BaCaCdSb2 (Cmc21)
functional: M11
theoretical smallest direct gap: 5.424 eV

S (Pnnm), +0.8% biaxial strain in the (010) plane
functional: HSE06+D3(BJ)
theoretical smallest direct gap: 3.392 eV

Ga2AsSb (Cm)
functional: DFT-LDA
remark: doubtful: the gap is so narrow that the bands may be crossed or inverted
theoretical smallest direct gap: 0.036 eV
measured: GaAs0.5Sb0.5 (alloy, F-43m): band gap = 0.81 eV

Sr<sub>2</sub>ZnSb<sub>2</sub> (Cmc2<sub>1</sub>)
functional: hybrid DFT (HSE06)
theoretical smallest direct gap: 1.148 eV

Ba<sub>3</sub>Hf<sub>2</sub>O<sub>7</sub> (I4/mmm), +1.5% biaxial strain in (100), no Poisson relaxation
functional: hybrid DFT (HSE06)
theoretical smallest direct gap: 5.270 eV

BaZrP2O8 (P-3m1)
functional: mBJ
theoretical smallest direct gap: 5.129 eV

Bi<sub>2</sub>Se<sub>3</sub> (R-3c), (0001) slab, d<sub>slab</sub> = 13.0 Å
functional: hybrid DFT (HSE06)
theoretical smallest direct gap: 1.550 eV
measured: bulk Bi2Se3 (tetradymite, R-3m): band gap = 0.27 eV (298 K)

ordered GeTe<sub>0.5</sub>S<sub>1.5</sub> (C2), uniaxial strain ∥ [010]: -1%
functional: TASK
theoretical smallest direct gap: 2.579 eV

GaNbO<sub>4</sub> (C2/m), (010) plane strained biaxially by +1.5%
functional: DD-r2SCANH+SOC
theoretical smallest direct gap: 6.518 eV

Cs<sub>2</sub>LiAlCl<sub>6</sub> (Fm-3m)
functional: evGW0@r2SCAN
theoretical smallest direct gap: 7.178 eV

Pb<sub>6</sub>S<sub>2</sub>SeTe<sub>3</sub> (C2/m), +1.5% biaxial strain in (001), no Poisson relaxation
functional: MN12-SX
theoretical smallest direct gap: 1.404 eV
50th-percentile optical transition energy: 3.075 eV

Ba2CdB2O6 (C2/m), (100) surface, 4.2 Å film
functional: hybrid DFT (HSE06)
theoretical smallest direct gap: 3.488 eV

ScInAl<sub>2</sub>N<sub>4</sub> (R3m)
functional: B3LYP
theoretical smallest direct gap: 4.070 eV

Sr<sub>4</sub>SbTe<sub>2</sub>Cl (I4/mmm), (100) slab, d<sub>slab</sub> = 16.3 Å
functional: DFT (r2SCAN)
theoretical smallest direct gap: 1.425 eV

LiAgCrO<sub>4</sub> (I-4), at the lattice parameters of LiAgMoO<sub>4</sub>
functional: hybrid DFT (HSE06)
theoretical smallest direct gap: 3.109 eV

C<sub>4</sub>H<sub>12</sub>F<sub>4</sub>O<sub>2</sub>Se<sub>2</sub>Sn<sub>2</sub> (P-1), uniaxial strain ∥ [100]: -2.4%
functional: HSE06+D3
theoretical smallest direct gap: 5.100 eV

HfS2 (R-3m), at 1 GPa
functional: rev-vdW-DF2
theoretical smallest direct gap: 1.848 eV

SrCaNCl (R3m)
functional: evGW@r2SCAN
theoretical smallest direct gap: 3.967 eV

ZrSiO4 (F-43m)
functional: hybrid DFT (HSE06)
theoretical smallest direct gap: 6.411 eV

Pb<sub>4</sub>ZnS<sub>3</sub>Se<sub>2</sub> (R3m), at the lattice parameters of Pb<sub>4</sub>CdS<sub>3</sub>Se<sub>2</sub>
functional: HSE03+SOC
theoretical smallest direct gap: 1.009 eV

CsPbCl<sub>3</sub> (Pm-3m), at the lattice parameters of CsYbCl<sub>3</sub>
functional: M06-SX
theoretical smallest direct gap: 2.164 eV

MgCdSTe (Pmm2)
functional: MVS
theoretical smallest direct gap: 2.164 eV

MgCu<sub>2</sub>SiTe<sub>3</sub>Se (Cm)
functional: r2SCAN0
theoretical smallest direct gap: 2.610 eV

TlInF6 (R-3)
functional: DFT (r2SCAN)
theoretical smallest direct gap: 3.438 eV

Cu<sub>2</sub>HgTiS<sub>4</sub> (I-42m)
functional: hybrid DFT (HSE06)
theoretical smallest direct gap: 1.487 eV
harmonic mean of the directional hole effective masses: 0.710 m_e

Mg<sub>2</sub>HgZn<sub>2</sub>Se<sub>5</sub> (R3m), uniaxial strain ∥ [11-20]: +3%
functional: DFT-LDA
theoretical smallest direct gap: 0.307 eV

CuAu-ordered Ga<sub>0.5</sub>Al<sub>0.5</sub>N, external pressure of 2.5 GPa
functional: hybrid DFT (HSE06)
theoretical smallest direct gap: 4.279 eV

HfZrPtS<sub>6</sub> (P3m1)
functional: r2SCAN+D3(BJ)
theoretical smallest direct gap: 1.446 eV

InAl2Sb3 (Imm2)
functional: r2SCAN+D3(BJ)
theoretical smallest direct gap: 1.401 eV

ordered GeSe<sub>0.5</sub>Te<sub>0.5</sub> (Pmn2<sub>1</sub>)
functional: HSEsol
theoretical smallest direct gap: 1.000 eV

ordered Ga<sub>0.4</sub>Al<sub>0.6</sub>N (R3m), external pressure of 2 GPa
functional: hybrid DFT (HSE06)
theoretical smallest direct gap: 4.277 eV
measured: Ga0.4Al0.6N (alloy, wurtzite, P63mc): band gap = 4.72 eV (film, 295 K, optical transmission)

MgZn<sub>5</sub>Te<sub>6</sub> (P3m1)
functional: DD-r2SCANH
theoretical smallest direct gap: 2.595 eV